At the r2SCAN level, monoclinic Au2Ba3Si4 [C2/m] shows a modulus of rigidity (G) of 32.2 GPa, a Young modulus of 81.8 GPa, a Poisson coefficient of 0.27, a ρ_calc of 6.34 g/cm^3, a bulk modulus (K) of 59.0 GPa and a universal elastic anisotropy index of 0.17.
According to r2SCAN+rVV10, tetragonal AsMoNb2Sb2Te4 [I-42m] has a modulus of rigidity (G) of 75 GPa and a Young modulus of 183 GPa.
According to r2SCAN, rhombohedral Au2GeTe [R-3m] has a modulus of rigidity (G) of 19.3 GPa, a Young modulus of 54.0 GPa, a Poisson coefficient of 0.40, a ρ_calc of 11.5 g/cm^3, a bulk modulus (K) of 90.9 GPa and a universal elastic anisotropy index of 6.4.
At the r2SCAN+rVV10 level, orthorhombic K3S4Ta [Pnma] shows a modulus of rigidity (G) of 9.6 GPa, a Young modulus of 25.1 GPa, a Poisson coefficient of 0.31, a ρ_calc of 3.09 g/cm^3, a bulk modulus (K) of 21.4 GPa and a universal elastic anisotropy index of 0.21.
At the r2SCAN level, monoclinic H5NaO8P2 [P21/c] shows a modulus of rigidity (G) of 11.4 GPa, a Young modulus of 30.4 GPa, a Poisson coefficient of 0.33, a ρ_calc of 2.11 g/cm^3, a bulk modulus (K) of 29.3 GPa and a universal elastic anisotropy index of 0.63.
At the r2SCAN+U level, triclinic CaFeO8P2Sr [P-1] shows a modulus of rigidity (G) of 38.0 GPa, a Young modulus of 98.8 GPa, a Poisson coefficient of 0.30, a ρ_calc of 3.76 g/cm^3, a bulk modulus (K) of 80.5 GPa and a universal elastic anisotropy index of 0.45.
At the r2SCAN level, Lu2CoAl4Si2 [I4/mmm] shows a modulus of rigidity (G) of 77 GPa and a Young modulus of 186 GPa.
At the r2SCAN+U level, LaNiO3 [R-3c] shows a modulus of rigidity (G) of 75.9 GPa, a Young modulus of 199 GPa, a Poisson coefficient of 0.31, a ρ_calc of 7.16 g/cm^3, a bulk modulus (K) of 173 GPa and a universal elastic anisotropy index of 0.28. In the lab, it shows a density of 7.212 g/cm³ (perovskite, from unit-cell volume) and a bulk modulus of 188 GPa (powder, room-temperature measurement).
At the r2SCAN level, orthorhombic Mg3O8V2 [Cmce] shows a modulus of rigidity (G) of 71 GPa and a Young modulus of 177 GPa.
At the r2SCAN+rVV10 level, α-SnO [P4/nmm] shows a modulus of rigidity (G) of 30 GPa and a Young modulus of 74 GPa.
At the r2SCAN level, tetragonal GePd5Tl [P4/mmm] shows a modulus of rigidity (G) of 49 GPa and a Young modulus of 132 GPa.
At the r2SCAN+rVV10 level, monoclinic Ge2La6S3Se [C2/m] shows a modulus of rigidity (G) of 41.8 GPa, a Young modulus of 105 GPa, a Poisson coefficient of 0.26, a ρ_calc of 5.77 g/cm^3, a bulk modulus (K) of 72.7 GPa and a universal elastic anisotropy index of 1.3.
According to r2SCAN, RhCuGe [P4/nmm] has a modulus of rigidity (G) of 61.4 GPa, a Young modulus of 166 GPa, a Poisson coefficient of 0.35, a ρ_calc of 9.85 g/cm^3, a bulk modulus (K) of 186 GPa and a universal elastic anisotropy index of 1.2.
According to r2SCAN+U, bixbyite-type Ni2O3 has a modulus of rigidity (G) of 86.0 GPa, a Young modulus of 224 GPa, a Poisson coefficient of 0.30, a ρ_calc of 5.81 g/cm^3, a bulk modulus (K) of 187 GPa and a universal elastic anisotropy index of 0.00. In experiments on Ni2O3 (phase not stated), the density is 4.83 g/cm³.
According to r2SCAN+U, Ag2ZnFeF7 [Imma] has a modulus of rigidity (G) of 27.4 GPa, a Young modulus of 74.0 GPa, a Poisson coefficient of 0.35, a ρ_calc of 5.31 g/cm^3, a bulk modulus (K) of 81.4 GPa and a universal elastic anisotropy index of 0.23.
At the r2SCAN level, orthorhombic CaNbO3 shows a modulus of rigidity (G) of 81.8 GPa, a Young modulus of 213 GPa, a Poisson coefficient of 0.30, a ρ_calc of 4.92 g/cm^3, a bulk modulus (K) of 179 GPa and a universal elastic anisotropy index of 0.38.
At the r2SCAN level, monoclinic La3NiRh [C2/m] shows a modulus of rigidity (G) of 7.2 GPa, a Young modulus of 20.3 GPa, a Poisson coefficient of 0.41, a ρ_calc of 6.72 g/cm^3, a bulk modulus (K) of 35.8 GPa and a universal elastic anisotropy index of 16.
At the r2SCAN level, orthorhombic GeNRu2Sr [Cmcm] shows a modulus of rigidity (G) of 64.1 GPa, a Young modulus of 168 GPa, a Poisson coefficient of 0.31, a ρ_calc of 7.70 g/cm^3, a bulk modulus (K) of 146 GPa and a universal elastic anisotropy index of 0.56.
At the r2SCAN level, tetragonal Ga2MnSe4 [I-42m] shows a modulus of rigidity (G) of 21.1 GPa, a Young modulus of 54.0 GPa, a Poisson coefficient of 0.28, a ρ_calc of 4.85 g/cm^3, a bulk modulus (K) of 40.7 GPa and a universal elastic anisotropy index of 1.4. As measured, Ga2MnSe4 (low-pressure tetragonal phase, I-4) has a bulk modulus of 44 GPa (high-pressure X-ray diffraction).
According to r2SCAN, SrAg2O3 [Pmmn] has a modulus of rigidity (G) of 23.6 GPa, a Young modulus of 62.2 GPa, a Poisson coefficient of 0.32, a ρ_calc of 6.33 g/cm^3, a bulk modulus (K) of 50.6 GPa and a universal elastic anisotropy index of 2.2.
According to r2SCAN, LuZr [P-6m2] has a modulus of rigidity (G) of 43 GPa and a Young modulus of 107 GPa.
According to r2SCAN, triclinic CuGd3O6 [P-1] has a modulus of rigidity (G) of 59.1 GPa, a Young modulus of 155 GPa, a Poisson coefficient of 0.31, a ρ_calc of 7.85 g/cm^3, a bulk modulus (K) of 131 GPa and a universal elastic anisotropy index of 1.4.
At the r2SCAN level, tetragonal Hf4Ir3Mo [I4/mmm] shows a modulus of rigidity (G) of 90.2 GPa, a Young modulus of 237 GPa, a Poisson coefficient of 0.31, a ρ_calc of 16.5 g/cm^3, a bulk modulus (K) of 212 GPa and a universal elastic anisotropy index of 0.13.
At the r2SCAN level, hexagonal InLa3NiS7 [P63] shows a modulus of rigidity (G) of 27.8 GPa, a Young modulus of 71.5 GPa, a Poisson coefficient of 0.29, a ρ_calc of 4.78 g/cm^3, a bulk modulus (K) of 55.6 GPa and a universal elastic anisotropy index of 0.19.
According to r2SCAN+rVV10, rhombohedral Bi3InTe4 [R-3m] has a modulus of rigidity (G) of 13 GPa and a Young modulus of 35 GPa.
According to r2SCAN, tetragonal Cu4Ga4Sr [I4/m] has a modulus of rigidity (G) of 35.0 GPa, a Young modulus of 92.2 GPa, a Poisson coefficient of 0.32, a ρ_calc of 6.51 g/cm^3, a bulk modulus (K) of 84.2 GPa and a universal elastic anisotropy index of 2.8.
At the r2SCAN+rVV10 level, AgSb3 [R-3m] shows a modulus of rigidity (G) of 26.3 GPa, a Young modulus of 70.0 GPa, a Poisson coefficient of 0.33, a ρ_calc of 7.59 g/cm^3, a bulk modulus (K) of 69.9 GPa and a universal elastic anisotropy index of 4.2.
At the r2SCAN+U level, Cr3B7O13I [F-43c] shows a modulus of rigidity (G) of 109 GPa, a Young modulus of 268 GPa, a Poisson coefficient of 0.23, a ρ_calc of 4.15 g/cm^3, a bulk modulus (K) of 166 GPa and a universal elastic anisotropy index of 0.15. As measured, Cr3B7O13I (F-43c) has a density of 4.13 g/cm³ (cubic boracite, from X-ray cell, X-ray diffraction).
At the r2SCAN level, tetragonal CuGa2LaRu [P4/nmm] shows a modulus of rigidity (G) of 33.1 GPa, a Young modulus of 88.8 GPa, a Poisson coefficient of 0.34, a ρ_calc of 7.87 g/cm^3, a bulk modulus (K) of 93.3 GPa and a universal elastic anisotropy index of 0.23.
At the r2SCAN level, Ca2SiS4 [P21] shows a modulus of rigidity (G) of 25.1 GPa, a Young modulus of 63.2 GPa, a Poisson coefficient of 0.26, a ρ_calc of 2.50 g/cm^3, a bulk modulus (K) of 43.0 GPa and a universal elastic anisotropy index of 0.18.
At the r2SCAN level, monoclinic Al2GaInO6 [C2/c] shows a modulus of rigidity (G) of 66 GPa and a Young modulus of 168 GPa.
At the r2SCAN level, tetragonal CoNi2Pt [P4/mmm] shows a modulus of rigidity (G) of 104 GPa and a Young modulus of 269 GPa.